First-principles data

Ba6Rh2PdAg (R3, rhombohedral) / r2SCAN / volume: 39.5 Å³ per atom
TbScSb (P4/nmm, tetragonal) / r2SCAN+rVV10 / volume: 25.4 Å³ per atom
Co3S4 (C2/m) / r2SCAN / volume: 14.6 Å³ per atom; vs experiment: Co3S4 (Fd-3m): volume = 14.91 Å³/atom (diffraction)
Ga3Al2P4Sb (Imm2, orthorhombic), ε_biax = +3% in the (001) plane / HSE06 / volume: 22.7 Å³ per atom
TeO3 (Pnma) / r2SCAN+rVV10 / volume: 11.6 Å³ per atom; vs experiment: TeO3 (R-3c): volume = 11.35 Å³/atom (diffraction)
PdPtBi6 (R-3, rhombohedral) / r2SCAN+rVV10 / volume: 27.4 Å³ per atom
Ag9Pt (P4/mmm, tetragonal) / PET-OMat-S (machine-learned potential) / volume: 17.5 Å³ per atom
SbAlPAs (R3m, rhombohedral) / r2SCAN / volume: 27.0 Å³ per atom
Bi6Cr5Se16 (P-1, triclinic) / r2SCAN / volume: 24.8 Å³ per atom
chalcopyrite CuAlSe2, +1.5% axial strain in the [110] direction / LDA / volume: 20.9 Å³ per atom; vs experiment: unstrained CuAlSe2 (I-42d): volume = 21.54 Å³/atom (diffraction)
CrHfC2 (I4_1/amd, tetragonal) / SevenNet-l3i5 (machine-learned potential) / volume: 10.7 Å³ per atom
Ba5RhPd (C2/c, monoclinic) / r2SCAN / volume: 47.3 Å³ per atom
Ir4Zn5 (I4/mmm, tetragonal) / r2SCAN / volume: 13.8 Å³ per atom
AgGaSe2 (Amm2, orthorhombic) / r2SCAN / volume: 22.6 Å³ per atom; vs experiment: AgGaSe2 (I-42d): volume = 24.42 Å³/atom (diffraction)
SrCaSe4 (P4/mmm, tetragonal) / SevenNet-l3i5 (machine-learned potential) / volume: 28.8 Å³ per atom
TaVSi2Sb2 (P4mm, tetragonal) / r2SCAN / volume: 17.3 Å³ per atom
Ti5In (P4/mmm, tetragonal) / r2SCAN+SOC / volume: 17.9 Å³ per atom
LaRhBi2 (P4/nmm, tetragonal) / r2SCAN+rVV10 / volume: 26.5 Å³ per atom
Nb2VMoC4 (R3m) / BEEF-vdW / volume: 10.5 Å³ per atom
Ti3Cu4Sn2 (P-62m, hexagonal) / r2SCAN / volume: 15.9 Å³ per atom
Nb4InSnC2 (P-6m2) / r2SCAN / volume: 15.9 Å³ per atom
KTb3Ni8As8 (P4/mmm, tetragonal) / r2SCAN / volume: 16.9 Å³ per atom
Mg4STe3 (P3m1, trigonal) / PBEsol / volume: 30.4 Å³ per atom
TmTa2Fe9 (R-3m, rhombohedral) / r2SCAN / volume: 13.7 Å³ per atom
Ga5Al3TeSe7 (P3m1, trigonal), ε_biax = -0.75% in the (0001) plane / r2SCAN+D3(BJ) / volume: 25.1 Å³ per atom
Ru5RhAl6 (P4/mmm, tetragonal) / PET-OMat-S (machine-learned potential) / volume: 13.6 Å³ per atom
Nb6V3Ni3C2 (Imm2, orthorhombic) / r2SCAN / volume: 13.6 Å³ per atom
ThCr2Si2-type BaZn2P2 / HSE06 / volume: 21.5 Å³ per atom; vs experiment: volume = 21.37 Å³/atom (diffraction)
FeTiO3 (P1) / r2SCAN+U / volume: 10.6 Å³ per atom; vs experiment: FeTiO3 (R-3): volume = 10.53 Å³/atom (diffraction)
K15Ga15O28(NH2)F3 (P1, triclinic) / HSE06 / volume: 15.5 Å³ per atom
MgSiPAs (I-42d, tetragonal), random-alloy phase / r2SCAN / volume: 22.1 Å³ per atom
TbN (Fm-3m) / MS2 / volume: 14.7 Å³ per atom; vs experiment: volume = 15.01 Å³/atom (diffraction)